Ca0.246Mg0.754O in Fm-3m, random alloy by r2SCAN -> volume 10.5 Å³ per atom
BaSrAgZn in Amm2 by r2SCAN -> interband ε2 (3 eV) 4.1, interband ε2 (5 eV) 2.9
Ca₄Ga₂Sn₅ in P2/m, No. 10 by r2SCAN -> permittivity at 633 nm (ε1) -0.30, permittivity at 633 nm (ε2) 21
BeInVF₆ in P1, No. 1 by r2SCAN+U+rVV10 shifted to the HSE06 gap -> onset of direct absorption at 1 per μm 2.99 eV, theoretical onset above band gap 0.00 eV, direct absorption at 589 nm 0.00 per μm, efficiency of an ideal solar cell 0.5 μm thick by direct absorption 3.9 %
CaAgGe₂O₆ in C2/c, No. 15 by r2SCAN -> mean spins with what they induce (Ag) 1 μB
Co₂FeSi in Fm3̄m, No. 225, Hᵢ by r2SCAN (remark: in a cell of 16 atoms) -> binding energy of one added H atom -1.61 eV, volume that one added H atom takes up 4.0 Å³
PdSnS in Pca21, at 300 K by r2SCAN -> lattice thermal conductivity 12 W/(m K), isotopically pure lattice thermal conductivity 12 W/(m K), lattice thermal conductivity in 100 nm grains 5.4 W/(m K), lattice thermal diffusivity 5.9 mm²/s, isochoric heat capacity 1.96 MJ/(m³ K), heat capacity weighted anharmonic linewidth percent of frequency 0.58
Cr₂RuRh in Cm, No. 8 by r2SCAN -> mean Bader basin volume (Cr) 10.7 Å³, mean Bader basin volume (Ru) 16.3 Å³, mean Bader basin volume (Rh) 16.3 Å³
Be₈PbSn₇As₁₂P₄ in P1, No. 1, (110) face by r2SCAN (remark: perhaps lowered by a distortion) -> surface energy 0.88 J/m²
YbCuGe in P63/mmc by r2SCAN -> volume 18.4 Å³ per atom; vs experiment: YbCuGe (P63mc): volume 18.04 Å³/atom (diffraction)
ordered SnSe₀.₅S₀.₅ in P2₁/m, No. 11 by r2SCAN+rVV10 -> electrons per atom (filled shells, Sn 5s) 1.8, band centre from the valence band top (filled shells, Sn 5s) -5.96 eV, electrons per atom (filled shells, Sn 5p) 1.8, electrons per atom (filled shells, Se 4p) 4.5, band centre from the valence band top (filled shells, Se 4p) -3.05 eV, electrons per atom (filled shells, S 3p) 4.6
LiCrCl₄ in Imma, No. 74 by r2SCAN+U -> quadrupole coupling size (Cr) 18.2 MHz, highest NQR line (Cr) 9.16 MHz
Zn₄P₆N₁₂S in I4̄3m, No. 217, N_Zn by r2SCAN with HSE06 band edges -> transition level above valence band (+2/+1) 1.17 eV, transition level below conduction band (+2/+1) 4.66 eV, transition level above valence band (+1/0) 1.73 eV, transition level below conduction band (+1/0) 4.09 eV, transition level above valence band (0/-1) 1.98 eV, transition level below conduction band (0/-1) 3.85 eV
monoclinic ZrO2 in P21/c, Ga on Zr's site next to Nb on Zr's site by HSE06 -> binding energy (positive if they attract) (Fermi level at mid-gap) 0.39 eV, binding energy (positive if they attract) (between neutral defects) 3.39 eV
ZrSn₂PtS₈ in P3m1, No. 156, +3% uniaxial strain along [1-100] by DD-PBE0 -> theoretical smallest direct gap 1.731 eV
glassy Si₀.₉₂Mg₀.₀₈O₁.₉₂ by r2SCAN+rVV10 (remark: a learned potential made the glass; the cells have voids) -> mean Born charge (Mg) 1.95 e, mean Born charge (O) -1.62 e, mean Born charge (Si) 3.22 e
Ta₄ON in I4̄m2, No. 119 by HSE06 -> density of states within about 0.2 eV of the Fermi level 0.336 states/eV per atom
tetragonal Heusler Rh₂FeSb by SevenNet-l3i5 (machine-learned potential) -> volume 15.2 Å³ per atom
Ca₇Pt₄Sn₁₃ in P4/m, No. 83 by r2SCAN -> theoretical band gap with spin-orbit coupling 0.00 eV
MgPt6Si in P4/mmm by LDA -> formation energy -0.52 eV per atom
Bi₂CuTaO₆ in P2₁/c, No. 14 by r2SCAN shifted to the HSE06 gap -> refractive index at long wavelengths 2.40, electronic permittivity 5.78, refractive index at 589 nm 2.53, birefringence at long wavelengths 0.084, birefringence at 589 nm 0.102, Abbe number 14
TaMnCoAl in F-43m, at 600 K by r2SCAN -> frequency below which heat is carried in 100 nm grains (50%) 106 cm-1, frequency below which heat is carried in 100 nm grains (90%) 264 cm-1
L12 Fe3Ga in Pm-3m, +0.75% uniaxial strain along [111] by r2SCAN -> volume 12.3 Å³ per atom; vs experiment: unstrained Fe3Ga (Pm-3m): volume 12.45 Å³/atom (diffraction)
CaCo₂In₃ in Cmcm, No. 63 by r2SCAN -> density 6.90 g/cm³